Computed values

According to r2SCAN+rVV10, TiTe$_{2}$ (0001) [P-3m1] on a Bi$_{2}$Te$_{3}$ (0001) [R-3m] substrate has a minimum distance across the interface d$_{min}$ of 3.65 Å.
At the DFT-r2SCAN level, Pd12Cu3Al (P4/mmm) shows a calculated bandgap energy of 0.00 eV.
At the r2SCAN+rVV10 level, ZnPt$_{3}$O$_{8}$ (R-3m, rhombohedral) shows a plasma frequency ω$_{p}$ of 1.82 eV, a root-mean-square Fermi velocity of 2.33 ×10⁵ m/s, a ρλ of 37.1 ×10⁻¹⁶ Ω m², a lowest free-carrier plasma energy of 0.98 eV, a plasma frequency along the direction where it is highest of 2.12 eV and a ρ × λ (best axis) of 28.3 ×10⁻¹⁶ Ω m².
At the r2SCAN+rVV10 level, C$_{26}$H$_{32}$N$_{2}$NiO$_{2}$S$_{4}$ (P-1, triclinic) shows a B/G of 2.61, a longitudinal speed of sound of 3.49 km s⁻¹, a transverse wave speed c$_{T}$ of 1.76 km s⁻¹, a Debye-averaged speed of sound of 1.97 km s⁻¹, a Debye temperature θ$_{D}$ of 276 K and a minimal lattice thermal conductivity (k$_{min}$) of 0.87 W/(m K).
According to r2SCAN+U, SrNi$_{2}$Ti$_{2}$O$_{7}$ (Fmm2, orthorhombic) has an elastic tensor component C$_{11}$ of 266 GPa, an elastic tensor component C$_{12}$ of 102 GPa, an elastic tensor component C$_{13}$ of 66.4 GPa, an elastic tensor component C$_{22}$ of 256 GPa, an elastic tensor component C$_{23}$ of 98.6 GPa and an elastic tensor component C$_{33}$ of 237 GPa.
According to DFT-r2SCAN, inverse spinel cadmium stannate (Imma, orthorhombic) (remark: without LO-TO splitting) has a highest-frequency Γ mode without LO–TO splitting of 615 1/cm.
According to DFT-r2SCAN, Ti$_{4}$Co$_{3}$Cu (Pmmm, orthorhombic) has an elastic tensor component C$_{44}$ of 43.4 GPa, an elastic tensor component C$_{55}$ of 91.3 GPa and an elastic tensor component C$_{66}$ of 91.1 GPa.
According to DFT-r2SCAN, Zr$_{4}$IrPd (Cmmm, orthorhombic) has a mean net atomic charge of Ir from Bader analysis of -2.11 e and a mean net atomic charge of Pd from Bader analysis of -1.35 e.
According to DFT-HSE06, a defect pair of chlorine at the oxygen position and gallium at the aluminum position (Cl$_{O}$–Ga$_{Al}$) in alpha-alumina has a (2+/+) double donor level above the valence band of 0.03 eV, a (2+/+) double donor level below the conduction band of 8.08 eV, a (+/−) transition level above the valence band of 6.61 eV and a (+/−) transition level below the conduction band of 1.49 eV.
According to r2SCAN+rVV10, Mo (110) [Im-3m] on a ScVO$_{4}$ (110) [I4$_{1}$/amd] substrate (remark: this method failed a lab check: work of separation) has a W$_{sep}$ of 1.96 J/m^2.
At the DFT-r2SCAN level, Ag$_{2}$Cu$_{2}$TiS$_{4}$ (I-42m, tetragonal) shows a distance between the nearest titanium and sulfur atoms of 2.29 Å, a distance between the nearest copper and sulfur atoms of 2.32 Å and a distance between the nearest silver and sulfur atoms of 2.57 Å.
According to DFT-r2SCAN, AgCrSe2 (R3m) has a single-axis rms displacement u$_{rms}$ (Ag, 298 K) of 0.296 Å, a single-axis rms displacement u$_{rms}$ (Cr, 298 K) of 0.090 Å and a single-axis rms displacement u$_{rms}$ (Se, 298 K) of 0.096 Å.
According to r2SCAN with spin–orbit coupling, Ti$_{6}$MoCo$_{5}$ (Cmmm, orthorhombic) has a magnetocrystalline anisotropy constant of 0.010 MJ/m³, a MCA energy of 0.0021 meV per magnetic atom and a μ₀M_spin of 0.22 T.
According to r2SCAN, against HSE06's band edges, a fluorine interstitial defect (F$_{i}$) in Ga$_{2}$SiO$_{5}$ (C2/c, monoclinic) has an acceptor transition level relative to the valence band maximum of 2.45 eV and a min(E$_{T}$ − E$_{V}$, E$_{C}$ − E$_{T}$) for the deepest defect level of 2.45 eV.
At the r2SCAN+rVV10 level, ScNi$_{2}$ (111) [Fd-3m] on a CaMg$_{2}$Bi$_{2}$ (0001) [P-3m1] substrate shows a minimum distance across the interface d$_{min}$ of 2.80 Å and a potential step due to the interface dipole of 1.57 eV.
At the DFT-r2SCAN level, calcium zirconate (Cmcm, orthorhombic) shows an electron density-of-states effective mass of 0.83 m0, a N$_{c}$ at 300 K of 1.9e+19 per cm³, a CB1–CB2 separation of 0.23 eV, a m$_{h}$ of 1.9 m0, a hole DOS mass m$_{dh}$ of 4.1 m0 and a valence-band effective DOS at 300 K of 2.1e+20 per cm³.
According to HSE06+D3, NbSBr$_{2}$ (C2, monoclinic) has a calculated bandgap energy of 1.73 eV.
According to DFT-r2SCAN, MgPd$_{6}$In (I4mm, tetragonal) has a B$_{0}$ of 152 GPa.
At the DFT-HSE06 level, KTl$_{2}$ReCl$_{8}$ (P2/m, monoclinic) shows a calculated spin-resolved band gap (one channel) of 1.99 eV.
At the r2SCAN+rVV10 level, Li$_{2}$(O$_{2}$)Br$_{2}$ (C2/m, monoclinic) shows a net magnetic moment μ of 0.00 Bohr magnetons per atom.
According to DFT-r2SCAN, Co₂TmB₂C (I4/mmm, no. 139) has a B$_{0}$ of 193 GPa.
According to DFT-r2SCAN, CaZrZnGa (F-43m, cubic) has a ρ(300 K) of 72.4 μΩ cm.
According to DFT-r2SCAN, Pd$_{3}$Pt$_{4}$Sb (I4/mmm, tetragonal) has a Pd 4d electron count per atom (filled states) of 9.3, a mean energy of the filled palladium 4d states measured from the Fermi level of -2.72 eV, a Pt 5d electron count per atom (filled states) of 9.0, a mean energy of the filled platinum 5d states measured from the Fermi level of -3.15 eV, a Sb 5s electron count per atom (filled states) of 1.6 and a mean energy of the filled antimony 5s states measured from the Fermi level of -10.39 eV.
At the r2SCAN+rVV10 with HSE06 band edges level, antisite tellurium on the sulfur sublattice (Te$_{S}$) in tetradymite Bi$_{2}$Te$_{2}$S (in the growth that favours it most) shows an E$_{form}$ (E$_{F}$ at midgap) of 0.30 eV.
According to r2SCAN+SOC, the PrTlTe$_{2}$ (11-20) surface (R-3m, rhombohedral) (4.5 Å film) has a net magnetic moment μ of 0.50 Bohr magnetons per atom.
According to DFT-r2SCAN, α-diplatinum silicide (+2.4% biaxial strain in the (100) plane) has a calculated bandgap energy of 0.00 eV.
According to RPBE, tetragonal barium peroxide has a volume per atom of 17.9 A^3/atom. Experiment gives BaO2 (I4/mmm) a volume of 16.52 Å³/atom (diffraction).
According to DFT-r2SCAN, ordered YIn$_{0.25}$Al$_{0.75}$ (P4/mmm, tetragonal) has a ratio of absorption cross-section to particle volume for a small sphere suspended in water at wavelengths of 400 to 700 nm of 13 μm²/μm³ and a ratio of absorption cross-section to particle volume for a small sphere suspended in water at wavelengths of 700 to 1350 nm of 3.2 μm²/μm³.
According to r2SCAN+rVV10, glassy Sn$_{0.57}$In$_{0.35}$Zn$_{0.08}$O$_{1.745}$ (remark: a learned potential made the glass; this method failed its lab check; its conductivities tend to be low) has a thermal conductivity at 300 K from Allen-Feldman theory of 0.810 W/(m K) and a thermal diffusivity (300 K) of 0.328 mm²/s.
According to DFT-r2SCAN, Co$_{7}$Ga$_{3}$ (C2/m, monoclinic) has an elastic tensor component C$_{46}$ of -27.1 GPa.
At the DFT-r2SCAN level, K$_{2}$TiTeO$_{6}$ (R3, rhombohedral) shows an electron density-of-states effective mass of 2.2 m0, a N$_{c}$ at 300 K of 8.4e+19 per cm³, a CB1–CB2 separation of 1.37 eV, a m$_{h}$ of 22 m0, a hole DOS mass m$_{dh}$ of 29 m0 and a valence-band effective DOS at 300 K of 4e+21 per cm³.
At the r2SCAN with HSE06 band edges level, a vacant arsenic site (Va$_{As}$) in SrZn$_{2}$As$_{2}$ (P-3m1, trigonal) (remark: further charges may be stable) shows a ZPL position for hole capture by a center of charge -1 of 0.75 eV and a relaxation energy E$_{rel}$ (hole capture, initial charge -1) of 0.60 eV.